Computed values

When tetragonal TaPdAg₂Se₄ (I4̄2m) is calculated with DFT (PBE), the cell volume per atom is 26.3 A^3/atom.
We ran r2SCAN meta-GGA on rhombohedral Ga₉Sr₂Li₈ (R3̄m) and found that its cell volume per atom is 18.7 A^3/atom.
We ran r2SCAN meta-GGA on ZnS (Pnma) and found that its cell volume per atom is 21.2 A^3/atom. Measurements on ZnS (4-layer polytype, P63mc) find a volume of 19.81 Å³/atom (diffraction).
We ran rigid-ion Morse (force field) on tetragonal ordered Mg₀.₇₅Zn₀.₂₅O (I4/mmm) (+3.6% biaxial strain in the (001) plane) and found that its cell volume per atom is 9.9 A^3/atom.
We ran r2SCAN+rVV10 on trigonal ZrIn₂Br₆ (P3̄) and found that its cell volume per atom is 31.9 A^3/atom.
We ran r2SCAN meta-GGA on monoclinic CoSr₂O₄ (P2₁/m) and found that its cell volume per atom is 16.2 A^3/atom.
We ran DFT (PBE) on fcc Ni (+1.5% biaxial strain in the (001) plane) and found that its cell volume per atom is 11.0 A^3/atom. In experiments on unstrained Ni (Fm-3m), the volume is 10.94 Å³/atom (diffraction).
When orthorhombic MgSr₂P₂ (Ibam) is calculated with r2SCAN+rVV10, the cell volume per atom is 26.3 A^3/atom.
We ran r2SCAN+rVV10 on GaAlN2 (P3m1) and found that its cell volume per atom is 10.8 A^3/atom.
When orthorhombic Al₄La (Imma) is calculated with r2SCAN meta-GGA, the cell volume per atom is 20.9 A^3/atom.
We ran r2SCAN+rVV10 on tetragonal Eu₂K₂OTe₂ (I4/mmm) and found that its cell volume per atom is 30.6 A^3/atom.
We ran r2SCAN+rVV10 on tetragonal Mn₄NiS₅ (I4/m) and found that its cell volume per atom is 16.3 A^3/atom.
When Mg3Sb2 (P-3m1) (at 2 GPa) is calculated with PET-MAD-S 1.6 (machine-learned potential), the cell volume per atom is 25.0 A^3/atom. In experiments on Mg3Sb2 (P-3m1) at ambient pressure, the volume is 26.18 Å³/atom (diffraction).
We ran DFT-LDA on rhombohedral Sb and found that its cell volume per atom is 28.9 A^3/atom. In the lab, Sb (R-3m) shows a volume of 30.21 Å³/atom (299 K, diffraction).
When cubic Ru₄Nb₃Zr (Im3̄m) is calculated with DFT (PBE), the cell volume per atom is 16.3 A^3/atom.
When cubic ordered Cd₀.₇₅Zn₀.₂₅S (P4̄3m) is calculated with r2SCANh, the cell volume per atom is 23.7 A^3/atom.
When hexagonal close-packed Re is calculated with DFT (PBE), the cell volume per atom is 14.8 A^3/atom. Experiment gives it a volume of 14.71 Å³/atom (diffraction).
We ran DFT (PBEsol) on β-Ti and found that its cell volume per atom is 16.5 A^3/atom. When it is measured, the volume is 17.68 Å³/atom (298 K, diffraction).
We ran r2SCAN+rVV10 on tetragonal CdAgRbAs₄ (I4̄m2) and found that its cell volume per atom is 27.4 A^3/atom.
We ran PET-OMat-S (machine-learned potential) on zinc-blende BP (F-43m) (+1.2% uniaxial strain along [111]) and found that its cell volume per atom is 11.9 A^3/atom. Experimentally, unstrained BP (F-43m) has a volume of 11.77 Å³/atom (diffraction).
When tetragonal Ga₅PdCs₄ (I4mm) is calculated with r2SCAN meta-GGA, the cell volume per atom is 32.0 A^3/atom.
We ran DFT (PBEsol) on δ-TiH2 (Fm-3m) and found that its cell volume per atom is 7.0 A^3/atom. Experimentally, it has a volume of 7.42 Å³/atom (diffraction).
When rhombohedral CsBe₂BO₃F₂ (R32) is calculated with r2SCAN+rVV10, the cell volume per atom is 13.3 A^3/atom. As measured, it has a volume of 13.58 Å³/atom (293 K, diffraction).
When tetragonal Be₃P₄O₁₃ (P4₁2₁2) is calculated with r2SCAN meta-GGA, the cell volume per atom is 12.4 A^3/atom.
When orthorhombic Li₃O₂H₂I (Pmmn) is calculated with r2SCAN+D4, the cell volume per atom is 14.5 A^3/atom.
We ran DFT (PBE) on tetragonal TaHfSi (P4/nmm) and found that its cell volume per atom is 17.9 A^3/atom.
We ran DFT (PBE) on zinc-blende ZnSe (F-43m) (+2% uniaxial strain along [001]) and found that its cell volume per atom is 23.9 A^3/atom. In experiments on unstrained ZnSe (F-43m), the volume is 22.76 Å³/atom (diffraction).
We ran PW91 on rhombohedral Y₂C (R3̄m) (at 3 GPa) and found that its cell volume per atom is 22.0 A^3/atom. Measurements on Y2C (R-3m) at ambient pressure find a volume of 22.71 Å³/atom (diffraction).
We ran r2SCAN+rVV10 on monoclinic Sn₂TeCl₂ (C2/m) and found that its cell volume per atom is 30.0 A^3/atom.
When tetragonal Ga₂Nb₅Zr (P4̄m2) is calculated with r2SCAN meta-GGA, the cell volume per atom is 17.7 A^3/atom.
When IrCu (P4/mmm) is calculated with MACE-MPA-0 (machine-learned potential), the cell volume per atom is 13.3 A^3/atom.
When trigonal AlGaInN₃ (P3m1) (-2.4% biaxial strain in the (0001) plane) is calculated with PET-MAD-S 1.6+D3(BJ) (machine-learned potential), the cell volume per atom is 11.8 A^3/atom.